DFT results

AlRe$_2$V$_2$W [Imm2, no. 44] (superlattice period 1 + 1) was studied in r²SCAN+SOC, where its calculated band gap equals 0.00 eV.
Within DFT (LDA), CuBiO2 [Pma2] is found to have a calculated band gap of 0.96 eV.
Within DFT-PBEsol, hexagonal Y$_2$O$_3$(10$\bar{1}$1) surface [P$\bar{3}$m1, no. 164] (d$_{slab}$ = 22.1 Å) is found to have a calculated band gap of 0.61 eV. As measured, bulk Y2O3 (Ia-3) has a band gap of 5.7 eV.
Within DFT-HSE06, Li2CaPbCl6 [R3] (-3% uniaxial strain along [0001]) is found to have a calculated band gap of 5.14 eV.
MgCa$_2$SrBr$_8$ [P2/m, no. 10] was studied in DFT-HSE06, where its calculated band gap equals 5.31 eV.
Na3FeB4O9 [P21/m] was studied in DFT-HSE06, where its calculated band gap equals 4.53 eV.
AlBa$_2$AsO$_6$ [Fm$\bar{3}$m, no. 225] was studied in DFT-PBEsol, where its calculated band gap equals 0.60 eV.
half-Heusler SnIrTa was studied in RS-DDH, where its calculated band gap equals 1.28 eV. Experimentally, it has an optical gap of 2.4 eV (diffuse reflectance).